Q: What does DFT-r2SCAN give for Na3Sr2TaO6 (C2/m) (calculated at 600 K)?
A: The lattice component of thermal conductivity (κl) is 2.3 W/(m K), the isotopically pure κph is 2.3 W/(m K), the κ_lat (grain size 100 nm) is 1.8 W/(m K), the lattice thermal diffusivity (D_lat) is 0.84 mm²/s, the isochoric heat capacity per unit volume is 2.76 MJ/(m³ K) and the heat-capacity-weighted anharmonic linewidth (% of frequency) is 7.6.

Q: What does MACE-MPA-0 (machine-learned potential) give for LiPt2Au9 (P-3m1)?
A: The c44 is 24.49 GPa, the Hill-averaged Poisson ratio is 0.395, the longitudinal sound velocity vl (polycrystalline) is 3.180 km/s, the vt (polycrystal) is 1.325 km/s and the Debye temperature from elastic constants is 172.4 K.

Task: estimate the r²SCAN+rVV10 with HSE06 band edges result for 1L-MoTeSe/1L-GeSe.
Answer: conduction band step from GeSe to MoTeSe -0.955 eV

Q: What does r²SCAN+rVV10 give for PtVTe2 (P21/c)?
A: The asymmetry parameter of the electric field gradient at V is 0.98, the absolute value of eQV_zz/h at the vanadium nucleus is 2.26 MHz and the highest zero-field quadrupole resonance frequency of the V nuclei is 0.435 MHz.

Task: estimate the DFT-r2SCAN result for NbV2As3 (Pmc21).
Answer: average partial charge on niobium by Bader partitioning 1.17 e, average partial charge on vanadium by Bader partitioning 1.05 e and average partial charge on arsenic by Bader partitioning -1.09 e

Q: What does r²SCAN+U give for calcium ferrite (Cmcm) (calculated at 600 K)?
A: The frequency at 50% cumulative lattice thermal conductivity is 89 cm⁻¹ and the frequency at 90% cumulative lattice thermal conductivity is 297 cm⁻¹.

Q: What does PET-MAD-S 1.6 (machine-learned potential) give for NbSi2O6 (P-31m)?
A: The cell volume per atom is 9.1 Å³ per atom.

Task: estimate the DFT-r2SCAN result for Hf3Mo2Pt (P-3m1).
Answer: electronic density of states N(EF) with SO coupling 0.72 per eV per atom

Task: estimate the DFT-r2SCAN result for Ti2Ni2Zn (P4/mbm).
Answer: modulus of rigidity 60.9 GPa, tensile modulus 162 GPa, negative ratio of transverse to axial strain 0.33, theoretical density 6.81 g/cm3, bulk modulus −V(∂P/∂V) 156 GPa and universal anisotropy index A^U 0.19

Q: What does DFT-r2SCAN give for YCo2GeC (Cmcm)?
A: The C11 is 264 GPa, the C12 is 90.0 GPa, the C13 is 111 GPa, the C22 is 279 GPa, the C23 is 65.6 GPa and the C33 is 296 GPa.

Q: What does DFT-r2SCAN give for a-Sn₀.₄₄In₀.₂₁Ga₀.₁₈Al₀.₁₇O₁.₇₂ (remark: a learned potential made the glass)?
A: The εs is 12.826.

Q: What does r²SCAN+U+rVV10 give for PbMn5Cl12 (C2/m)?
A: The magnitude of the Mn spin magnetic moment with spin-orbit coupling is 4.51 μB and the net spin magnetisation including spin-orbit coupling is 5.00 μB per formula unit.

Q: What does r²SCAN+rVV10 give for C7H3NO6U (P212121)?
A: The splitting of the top two valence bands is 0.00 eV.

Q: What does DFT-HSE06 give for silver manganese phosphate (P-1)?
A: The computed bandgap is 3.30 eV.

Task: estimate the DFT-r2SCAN result for Li4DyHo3S8 (R-3m).
Answer: basal-plane hole effective mass 2.2 m_0 and mh* along c 0.45 m_0

Q: What does r²SCAN+D3(BJ) give for C18H12N4 (P-1) (remark: doubtful: the cell isn't fully relaxed)?
A: The cell volume per atom is 10.5 Å³ per atom.
Experiment gives it a volume of 11.19 Å³/atom (295 K, diffraction).

Task: estimate the DFT-r2SCAN result for Ag6HgBr8 (Fm-3m).
Answer: magnetic moment per atom 0.00 Bohr magnetons per atom

Task: estimate the DFT-r2SCAN result for Ba4InSbO8 (Cmmm).
Answer: cell volume per atom 16.6 Å³ per atom

Task: estimate the DFT-r2SCAN result for VMo2Cr (Fm-3m).
Answer: CIELAB lightness L* 83, redness (a*) -3, b* value 3 and CIELAB chroma 4

Q: What does DFT-HSE06 give for a random alloy of CoPt0.5Sn0.5F6 (R-3)?
A: The computed bandgap is 3.49 eV.

Q: What does DFT-r2SCAN give for ZnO (10-10) contacted by Sc3Si5?
A: The interfacial energy is -3.82 J m-2.

Q: What does r²SCAN+U+rVV10 give for TlMnSnCl5 (C2/c)?
A: The Néel transition temperature is 2.1 K, the mean-field critical temperature is 4.2 K, the Weiss temperature is -5.4 K and the magnon bandwidth W is 0.50 meV.

Q: What does r²SCAN+D3(BJ)-ATM give for In5NP2As2 (R3m) (at 3 GPa)?
A: The cell volume per atom is 23.5 Å³ per atom.

Task: estimate the r²SCAN+rVV10 shifted to the HSE06 gap result for AlAsSe3 (C2/m).
Answer: long-wavelength index of refraction 2.62, clamped-ion dielectric permittivity ε(∞) 6.84, refractive index at a wavelength of 589 nm 2.88, long-wavelength birefringence 0.355, birefringence (λ = 589 nm) 0.520 and photon energy hν at the 1 per micron onset of direct absorption 2.06 eV